Computed values

| Formula | Symmetry | Method | Result | lab value |
|---|---|---|---|---|
| BN | F-43m | HSE06 hybrid DFT | computed least direct gap 10.65 eV; density 3.54 g/cm³; energy above competing phases 41 meV/atom | density = 3.48 g/cm³ (cubic, zincblende, theoretical density); BN (hexagonal (layered), P63/mmc): smallest direct gap = 6.42 eV (film, 300 K, photocurrent excitation spectroscopy) |
| B2Ba2ClLuO6 | P2_1/m | HSE06 hybrid DFT | computed least direct gap 5.94 eV; computed band gap with spin-orbit coupling 5.82 eV | - |
| CsMoSb | P6_3/m | HSE06 hybrid DFT | computed least direct gap 0.41 eV | - |
| KCeO2 | R-3m | HSE06 hybrid DFT | computed least direct gap 2.75 eV | - |